* CoMnRuO6 [No. 102]: r2SCAN+U Drude plasma energy ħΩ_p 0.37 eV, RMS Fermi velocity 0.80 ×10⁵ m/s, figure of merit ρ_0λ 316 ×10⁻¹⁶ Ω m², ħω_p,min 0.35 eV, Drude plasma energy (maximum over directions) 0.38 eV, figure of merit ρλ along the optimal transport axis 309 ×10⁻¹⁶ Ω m²
* Fe6CoRh2 [I4/mmm], double counting: fixed, bands: r2scan, kelvin: 600: r2SCAN+DMFT at 600 K with a fixed double counting, paramagnetic PM-state E_gap (DMFT) 0.0 eV, maximum single-axis long-lived local moment of the paramagnetic phase from DMFT 2.40 μB, max. local √⟨m_z²⟩ (DMFT) 2.69 μB
* RuOCl2 [No. 71], T = 300 K: r2SCAN+rVV10 (remark: These force constants put the top of the spectrum at 860 cm⁻¹, where frozen waves give 912, so the fit is doubtful) lattice contribution to the thermal conductivity parallel to a 57 W/m·K, phonon thermal conductivity along b 77 W/m·K, LTC along the c-axis 2.5 W/m·K
* RuO4 [C2/c], O 1s core level, reference: IrO2, in space group 136: DFT (r2SCAN) BE relative to the VBM 528.49 eV, binding energy shift ΔE_B -1.51 eV, initial-state contribution to the binding energy shift -2.62 eV, final-state contribution to the core-level shift 1.11 eV
* C18H24N2O4 [No. 2]: HSE06+D3 cell volume per atom 8.6 Å³ per atom; vs expt.: volume = 9.02 Å³/atom (93 K, diffraction)
* Ru5RhAl6 [Cmmm]: DFT (r2SCAN) cell volume per atom 13.2 Å³ per atom
* amorphous Ge44Se28Te28: r2SCAN+rVV10 (remark: a learned potential made the glass; this method failed its lab check; its conductivities tend to be low) κ_AF(300 K) 0.172 W/m·K, 300 K thermal diffusivity 0.126 mm²/s
* Ba2CaF8 [No. 8]: hybrid DFT (HSE06) calculated smallest valence-to-conduction band separation at the same k-point 3.09 eV
* Ba2Au7Sb [P-4m2]: DFT (r2SCAN) ΔE_f -0.53 eV per atom
* CoNi2Ir [No. 10]: DFT (r2SCAN) ρλ product along the least favorable axis 8.54 ×10⁻¹⁶ Ω m², spin polarization P of the electric current 13 %
* Sr3AlAs3 [No. 64]: hybrid DFT (HSE06) high-frequency dielectric constant ε_∞ 7.55, refractive index 2.75, birefringence 0.102, below-gap reflectance 0.218, α_e 32.6 Å³ per formula unit
* Co4PdPt4 [I4/mmm]: DFT (r2SCAN) reflectivity at 450 nm 67 %, reflectivity at 550 nm 71 %, reflectivity at 633 nm 73 %, reflectivity at 650 nm 73 %
* ScVO4 [No. 13], neutral antisite vanadium on the Sc sublattice, 48-atom supercell, referenced to the pure elements: r2SCAN+D3(BJ) formation energy E_f 3.80 eV
* LiAsF6 [No. 148]: DFT (r2SCAN) wavenumber of the most intense infrared band 676 cm⁻¹, maximum IR mode intensity 594 km/mol, IR intensity summed over all modes 2036 km/mol, highest longitudinal-optic (LO) polar mode frequency 753 cm⁻¹
* USiO4 [I41/amd]: r2SCAN+U ΔE_f -3.41 eV per atom; vs expt.: formation enthalpy = -1970 kJ/mol (powder, 298 K, oxide melt solution calorimetry)
* Ag3Mn3VS8 [R-3m]: PET-OMat-S (machine-learned potential) second-order elastic constant C11 90.76 GPa, second-order elastic constant C12 31.50 GPa, second-order elastic constant C13 47.52 GPa, second-order elastic constant C33 85.63 GPa, second-order elastic constant C44 -0.40 GPa